Bi2O2Se (space group C2/c, no. 15), Se self-interstitial (Se_i), at the allowed chemical potentials that minimize its formation energy by r2SCAN+rVV10 with HSE06 band edges (remark: further charges may be stable) => E_form (EF at midgap) 1.63 eV
GdBi2O4I (space group P4/mmm, no. 123) by HSE06 => high-frequency relative permittivity 5.72, optical refractive index 2.39, birefringence magnitude 0.186, sub-gap reflectivity R 0.168, clamped-ion polarisability 21.9 Å³ per formula unit
AgCuAl2S4 (space group I-4, no. 82) by r2SCAN+rVV10 => total magnetic moment per atom 0.00 Bohr magnetons per atom
β-Na2S2 by r2SCAN + SOC => intrinsic thermopower at 900 K with a scattering rate proportional to the density of states -868 uV/K
LaAsS (space group Pnma, no. 62) by r2SCAN (remark: may be too low, without LO-TO splitting) => maximum phonon wavenumber 279 cm^-1
SrLa2O4 (space group Fd-3m), Zr on La's site, in the growth that favours it most by r2SCAN with HSE06 band edges (remark: further charges may be stable) => E_form (EF at midgap) -1.26 eV
La2Sb (space group P4/nmm, no. 129) by SevenNet-l3i5 (machine-learned potential) => V/N 32.7 A^3/atom; vs experiment: La2Sb (I4/mmm): volume = 32.32 Å³/atom (diffraction)
Mn2Rh5SnB2 (space group P4/mbm) by r2SCAN => total magnetic moment per atom 0.00 Bohr magnetons per atom